{"compound": "Sn2AuCu2", "space_group": "P3m1", "system": "at 3 GPa", "method": "PBEsol", "lowest zone-center optical phonon frequency (negative if imaginary) [cm⁻¹]": 49.91}
{"compound": "SnHgSrBa", "space_group": "P4/mmm", "system": "superlattice with 2/2 periodicity", "method": "PET-MAD-S 1.6 (machine-learned potential)", "ΔEf [eV/atom]": -0.7}
{"compound": "LiLuP2S6", "space_group": "C2/c", "method": "r2SCAN+rVV10", "Lu 5d orbital occupancy per atom": 1.8, "Lu 4f orbital occupancy per atom": 14, "occupied Lu 4f band center relative to the valence band maximum [eV]": -3.63, "P 3p orbital occupancy per atom": 2.9, "S 3p orbital occupancy per atom": 4.6, "occupied S 3p band center relative to the valence band maximum [eV]": -1.99}
{"compound": "RhLaLi2O4", "space_group": "P2/m", "method": "WC", "calculated lowest direct band-gap energy E_dir [eV]": 1.310}
{"compound": "RhCr3Te8", "space_group": "R-3m", "method": "r2SCAN+rVV10", "magnetic moment on the chromium atom [μB]": 2.92}
{"compound": "Al2Ag2Ba", "space_group": "P4/nmm", "method": "r2SCAN", "ρλ along the worst axis [×10⁻¹⁶ Ω m²]": 29.7}
{"compound": "Np3RbCs2O12", "space_group": "R-3m", "method": "r2SCAN", "Vzz at the Cs nucleus [×10²¹ V/m²]": -2.50, "ηQ(Cs)": 0.00, "Cs NQCC (absolute value) [MHz]": 0.208, "highest zero-field quadrupole resonance frequency of the Cs nuclei [MHz]": 0.045, "Vzz at the Rb nucleus [×10²¹ V/m²]": 1.03, "ηQ(Rb)": 0.00}
{"compound": "AuPd2Mg", "space_group": "P4/mmm", "method": "r2SCAN", "ρλ along the worst axis [×10⁻¹⁶ Ω m²]": 11.9}
{"compound": "Cs2SnBr5Cl", "space_group": "I4mm", "method": "HSE06", "calculated minimum direct band gap [eV]": 2.46, "calculated Eg (with SOC) [eV]": 2.38, "calculated spin-orbit-corrected direct band-gap energy [eV]": 2.38}
{"compound": "cadmium gallium oxide", "space_group": "Fd-3m", "system": "fixed ZnGa2O4 cell", "method": "HSE06", "calculated band gap [eV]": 4.0, "lab value": "unstrained CdGa2O4 (Fd-3m): band gap = 3.5 eV (powder, diffuse reflectance)"}
{"compound": "InPtRhHf", "space_group": "F-43m", "method": "r2SCAN", "mean Bader charge on hafnium atoms [e]": 1.83, "mean Bader charge on rhodium atoms [e]": -0.98, "mean Bader charge on platinum atoms [e]": -1.43, "mean Bader charge on indium atoms [e]": 0.59}
{"compound": "BiCrVTi5", "space_group": "Pmm2", "system": "double counting: fixed, bands: pbesol, kelvin: 600", "method": "PBEsol+DMFT at 600 K with a fixed double counting, paramagnetic", "DMFT gap in the paramagnetic phase [eV]": 0.0, "correlation-induced mass enhancement calculated with DMFT": 1.71, "γ_DMFT per f.u. [mJ/(mol K²)]": 62.3, "long-time local moment from DMFT [μB]": 1.81, "DMFT instantaneous local magnetic moment [μB]": 2.79}
{"compound": "ErMn2O5", "space_group": "Pbam", "system": "at 600 K", "method": "r2SCAN+U", "κL along a [W/m-K]": 3.4, "κL,b [W/m-K]": 4.6, "lattice thermal conductivity κl in the c direction [W/m-K]": 5.2}
{"compound": "Bi2IrCa8", "space_group": "C2/m", "method": "r2SCAN", "V/N [Å^3/atom]": 32}
{"compound": "MoTi2C2Si", "space_group": "P6_3mc", "method": "PBEsol", "ΔEf [eV/atom]": -0.7}
{"compound": "PuCrGa2O8", "space_group": "Cmmm", "method": "r2SCAN+U", "V/N [Å^3/atom]": 11}
{"compound": "Al3Y5Ca", "space_group": "P6_3/mcm", "method": "r2SCAN", "density of states at the Fermi level [per eV per atom]": 0.69}
{"compound": "BaPd", "space_group": "Cmcm", "system": "holes", "method": "r2SCAN+SOC", "remark": "The undoped crystal's own electrons and holes change the coefficient by 10 μV/K or more up to 10²⁰ per cm³ at 300 K, up to 10²¹ at 600 K and up to 10²¹ at 900 K, and the second set's often at heavier doping and lower temperature too. Those values hang on the overlap, and on giving electrons and holes the same relaxation time", "thermopower at 900 K for a doping level of 1e+18 cm⁻³ [μV K⁻¹]": 6, "thermopower at 900 K for a doping level of 1e+19 cm⁻³ [μV K⁻¹]": 7, "thermopower at 900 K for a doping level of 1e+20 cm⁻³ [μV K⁻¹]": 17, "thermopower at 900 K for a doping level of 1e+21 cm⁻³ [μV K⁻¹]": 60}
{"compound": "wurtzite InAs", "space_group": "P63mc", "method": "r2SCAN", "shear modulus G [GPa]": 28, "elastic modulus (E) [GPa]": 73, "lab value": "InAs (F-43m): shear modulus = 29.5 GPa (isotropic average of measured elastic constants), Young's modulus = 76 GPa (polycrystal)"}
{"compound": "CdCl2-type CoCl2", "space_group": "R-3m", "system": "sheet, 3 layers", "method": "r2SCAN+rVV10", "cleaving energy [J m-2]": 0.2}
{"compound": "Na3In3RhO8", "space_group": "R-3m", "method": "r2SCAN", "energy above the hull (EAH) [meV atom⁻¹]": 29, "cohesive energy of the solid [eV/atom]": 4.24, "mass density [g/cm3]": 5.55}
{"compound": "CdAl4Sb4Se", "space_group": "R3m", "method": "PBEsol", "V/N [Å^3/atom]": 29}
{"compound": "K2Fe2O(C2O4)2Cl2·4H2O", "space_group": "Fdd2", "method": "r2SCAN+U+rVV10", "calculated minimum direct band gap [eV]": 2.80}
{"compound": "HgC4N2H4Br2", "space_group": "C2/m", "method": "r2SCAN+rVV10", "Br NQCC (absolute value) [MHz]": 144, "highest zero-field quadrupole resonance frequency of the Br nuclei [MHz]": 72.7}
{"compound": "CdIn2GeN4", "space_group": "Pmn21", "method": "r2SCAN", "total magnetic moment per atom [μB/atom]": 0.0}
{"compound": "GaGeSbO6", "space_group": "P4_2nm", "system": "temperature: 300, bands: hse06, carriers: electrons, doping: 19", "method": "perturbation theory (r2SCAN)", "ε∞ used in AMSET": 4.1}
{"compound": "Ni6Rh3V2Ta", "space_group": "C2/m", "method": "HSE06", "density of states within about 0.4 eV of the Fermi energy [states/eV per atom]": 0.427, "mixing enthalpy with respect to P4/mmm VRhNi2 and P4/mmm TaRhNi2 [meV atom⁻¹]": 10.21}
{"compound": "Al6YCa", "space_group": "Pmm2", "method": "r2SCAN", "bulk modulus B0 [GPa]": 65}
{"compound": "Lu5SbBi4", "space_group": "I4/m", "method": "MACE-MPA-0 (machine-learned potential)", "V/N [Å^3/atom]": 30}
{"compound": "CuBaF4", "space_group": "Cmc2_1", "method": "r2SCAN and HSE06", "C44 [GPa]": 17.1, "C55 [GPa]": 33.7, "C66 [GPa]": 21.7}
{"compound": "OsTl2Na2O6", "space_group": "C2/m", "method": "r2SCAN", "V/N [Å^3/atom]": 16}
{"compound": "PaSc2Ag2S6", "space_group": "C2/m", "method": "r2SCAN", "energy above the hull (EAH) [meV atom⁻¹]": 54, "cohesive energy of the solid [eV/atom]": 4.98, "mass density [g/cm3]": 4.86, "formation enthalpy with spin-orbit coupling [eV/atom]": -1.532}